Formula & Symmetry & Case & Theory & Remark & ω$_{max}$(Γ) [cm-1] & experiment \\
\hline
V$_{2}$Al$_{3}$ & C2/m & -1% uniaxial deformation along [001] & r2SCAN & without LO-TO splitting & 381 & - \\
cesium hexafluorohafnate & Fm$\bar{3}$m & - & LDA & without LO-TO splitting & 600 & - \\
MgLa$_{2}$Y & P4/mmm & - & PBEsol & without LO-TO splitting & 190 & - \\
FeCo2Pt4Ni & P2/m & - & PET-OMat-S (machine-learned potential) & without LO-TO splitting & 257 & - \\
Hf$_{3}$Ti$_{2}$In & Cmmm & P = 6 GPa & HSE06 & without LO-TO splitting & 265 & - \\
magnesium metatitanate & Cmcm & - & r2SCAN+D3(BJ) & without LO-TO splitting & 727 & MgTiO3 (R-3): highest zone-centre phonon 714 cm⁻¹ (powder, 293 K, Raman spectroscopy) \\
half-Heusler MgPtSb & - & under biaxial strain of +1% in the (110) plane & HSE12s & without LO-TO splitting & 239 & - \\
HgP$_{2}$ & P6$_{3}$/mmc & - & LDA & doubtful: it relaxed to a cell whose proportions differ from the given one's by over 8%; without LO-TO splitting & 510 & - \\
vanadium diantimonide & I4/mcm & - & SG4 & without LO-TO splitting & 246 & - \\
BaSn2F6 & C2/c & - & r2SCAN & has imaginary modes; without LO-TO splitting & 468 & - \\
Zr$_{4}$CN$_{3}$ & R$\bar{3}$m & P = 9 GPa & PBEsol & without LO-TO splitting & 628 & - \\
Lu$_{4}$S$_{3}$O$_{4}$ & Amm2 & - & r2SCAN+D3(BJ) & without LO-TO splitting & 587 & - \\
Co$_{2}$CrTe$_{4}$ & P$\bar{4}$2m & - & BEEF-vdW & not the ground state; doubtful; without LO-TO splitting & 299 & - \\
HfTi$_{2}$C$_{3}$ & P3m1 & - & r2SCAN & without LO-TO splitting & 676 & - \\
molybdenum diphosphide & Cmc2$_{1}$ & -1% uniaxial deformation along [100] & r2SCAN & without LO-TO splitting & 535 & - \\
ordered Zn$_{0.25}$Hg$_{0.75}$Te & R3m & constrained to the ZnCd$_{3}$Te$_{4}$ lattice & SevenNet-0 (machine-learned potential) & without LO-TO splitting & 154 & - \\